formula	symmetry	system	observed	theory	remark	result
Er3Cu4Si4	No. 71	-	-	r2SCAN	-	Er-projected mean phonon frequency 115 cm^-1; Cu-projected mean phonon frequency 148 cm^-1; Si-projected mean phonon frequency 293 cm^-1
glassy O66.67Zr33.33	-	Mg substitutional on Zr (Mg_Zr)	-	HSE06	this method missed its lab check; a learned potential made the glass	σ[ε_vert(-1→-2) − E_VBM] over sites 0.33 eV
Ti2Rh2BiSb	No. 6	-	-	r2SCAN	-	elastic stiffness constant C44 53.9 GPa; elastic stiffness constant C55 52.5 GPa; elastic stiffness constant C66 52.7 GPa; elastic stiffness constant C15 -0.1 GPa; elastic stiffness constant C25 1.9 GPa; elastic stiffness constant C35 -0.9 GPa
Gd2Si2O7	No. 92	-	-	r2SCAN	without LO-TO splitting	highest optical phonon frequency at Γ 1025 cm^-1
Ca2Ag2Sn	No. 15	-	-	r2SCAN	-	average Bader charge of Ca 1.37 e; average Bader charge of Ag -0.85 e; average Bader charge of Sn -1.06 e
Cu3TaSe3Te	No. 160	-	-	r2SCAN	-	lowest Γ-point phonon frequency excluding acoustic modes (imaginary reported as negative) 70.84 cm^-1; isotropic average of the lattice thermal conductivity tensor at 300 K 4.411 W m⁻¹ K⁻¹; lattice contribution to the thermal conductivity normal to the c axis at 300 K 4.288 W m⁻¹ K⁻¹; κ_L along the c axis at 300 K 4.659 W m⁻¹ K⁻¹; direction-averaged lattice contribution to the thermal conductivity at 300 K with every element isotopically pure 4.450 W m⁻¹ K⁻¹
TiPd2Pt9	P4/mmm	-	-	r2SCAN	-	average interband contribution to Im(ε) in the 800–2500 nm range 80
C5H4CdN2O5	No. 14	-	-	r2SCAN+rVV10	-	average Bader volume per Cd atom 15.2 Å^3; average Bader volume per C atom 6.7 Å^3; average Bader volume per O atom 15.1 Å^3; average Bader volume per N atom 12.5 Å^3; average Bader volume per H atom 2.4 Å^3
AuIn5Te8	No. 111	-	AuIn5Te8 (alloy, P-42c): band gap = 0.77 eV (UV-vis absorption)	HSE06	-	calculated min. direct gap 0.93 eV
VF4	No. 14	-	-	r2SCAN+U+rVV10	-	vibrational Helmholtz free energy at 50 K 61 meV/atom; vibrational Helmholtz free energy at 100 K 59 meV/atom; vibrational Helmholtz free energy at 200 K 47 meV/atom; vibrational Helmholtz free energy at 298 K 28 meV/atom; vibrational Helmholtz free energy at 600 K -69 meV/atom; vibrational Helmholtz free energy at 1000 K -253 meV/atom
GdFeO3	Pnma	-	-	r2SCAN+U	-	rms vibrational amplitude of gadolinium along a single axis at T = 298 K 0.069 angstrom; rms vibrational amplitude of iron along a single axis at T = 298 K 0.063 angstrom; rms vibrational amplitude of oxygen along a single axis at T = 298 K 0.076 angstrom
PbFCl-type LaSF	-	+1% equibiaxial strain in (001)	unstrained LaSF (P4/nmm): volume = 18.96 Å³/atom (diffraction)	PBEsol	-	volume per atom 18.6 Å^3/atom
NaEuAg2In4	No. 38	-	-	r2SCAN	-	saturation magnetisation μ_0M_s 0.43 T; spin polarization at the Fermi level 15 %
Y5Ru2O12	No. 12	T/K = 300	-	r2SCAN	-	frequency at 50% cumulative lattice thermal conductivity 69 cm^-1; frequency at 90% cumulative lattice thermal conductivity 171 cm^-1
PtPd4Au4	No. 139	-	-	SCAN+rVV10	-	N(E) within ~0.4 eV of E_F 0.903 states/eV per atom
Sr2Cu2HfSe5	No. 12	-	-	PET-MAD-S 1.6 (machine-learned potential)	-	lowest Γ-point phonon frequency excluding acoustic modes (imaginary reported as negative) 40.36 cm^-1
Ag2CuGeTe4	No. 82	-	-	r2SCAN+rVV10	-	d_NN(Cu–Te) 2.53 angstrom; d_NN(Ge–Te) 2.62 angstrom; d_NN(Ag–Te) 2.73 angstrom
Mg2Sn5Te8	P-3m1	(0001) surface	-	r2SCAN	-	electron work function 5.07 eV
ScMoAl	No. 74	-	-	r2SCAN	-	N_3d(E_F) of Sc in states/(eV·Sc atom) 0.74; N_4d(E_F) of Mo in states/(eV·Mo atom) 0.94; N_3p(E_F) of Al in states/(eV·Al atom) 0.16
Na3USe4	No. 65	-	-	r2SCAN+rVV10	-	energy above the hull (EAH) 27 meV/atom; cohesive energy 3.92 eV atom⁻¹; theoretical density 5.13 g cm⁻³; E_form (SOC) -1.410 eV atom⁻¹
Zr3Ni4Bi4	No. 121	-	-	r2SCAN	-	ε_∞ 20.4; ionic permittivity 4.18; refractive index (RI) 4.51; birefringence 0.063; reflectivity below the band gap 0.406; electronic polarizability 48.7 Å³ per formula unit
YTi2Al5	I4/mmm	-	-	r2SCAN	-	bare plasma frequency ω_pl 3.24 eV; RMS Fermi velocity 4.06 ×10⁵ m/s; product of resistivity and mean free path 21.9 ×10⁻¹⁶ Ω m²; minimum plasma energy ħω_p 2.26 eV; maximum plasma frequency 3.63 eV; ρλ product along the best axis 17.8 ×10⁻¹⁶ Ω m²
YGaS3	No. 40	S-on-Ga antisite defect (S_Ga)	-	HSE06	further charges may be stable	transition level (+3/+1) above E_v 0.76 eV; transition level (+3/+1) below E_c 2.09 eV; donor level (+1/0) above E_v 0.94 eV; donor level (+1/0) below E_c 1.91 eV; acceptor level (0/-1) above E_v 1.03 eV; acceptor level (0/-1) below E_c 1.82 eV
Zn5Se4S	No. 82	-	ZnS0.2Se0.8 (P63mc): band gap = 2.84 eV (nanostructure, UV-vis absorption edge)	G0W0 with spin-orbit coupling	-	calculated energy band gap 2.80 eV
rock salt HfC	No. 225	+3% equibiaxial strain in (111)	-	WC	-	volume per atom 12.9 Å^3/atom
MgCd2HgTe4	P-42m	at 1 GPa	-	HISS	-	volume per atom 33.6 Å^3/atom
NaGaBiSb3	No. 62	temperature: 600, bands: hse06, carriers: electrons, doping: 19	-	AMSET without the carriers' screening of phonons (r2SCAN's bands fitted to HSE06's, with spin-orbit coupling)	-	fraction of electron scattering due to polar phonons in the pure crystal at 600 K 79 %; inverse electron lifetime due to polar phonons in the impurity-free crystal at 600 K 38.1 per ps; AMSET n-type conductivity at 600 K for n = 10¹⁹ cm⁻³ 184 S/cm; AMSET thermopower at n = 10¹⁹ cm⁻³ and T = 600 K -281 μV K⁻¹
CaCuAl3	No. 62	-	-	r2SCAN	-	average interband contribution to Im(ε) in the 800–2500 nm range 36
Ta3FeRu2	No. 65	-	-	r2SCAN	-	resistivity–mean free path product along the worst axis 23.7 ×10⁻¹⁶ Ω m²; spin polarisation of the current 12 %
V3Cu	No. 65	10 GPa	-	LDA	-	volume per atom 11.6 Å^3/atom
Ca3Ta gate on Al2O3	-	-	-	r2SCAN with HSE06 band edges	a learned potential made the glass; doubtful	p-type SBH 5.055 eV
K2CaMgAs2	No. 115	-	-	HSE06	-	calculated energy band gap 1.95 eV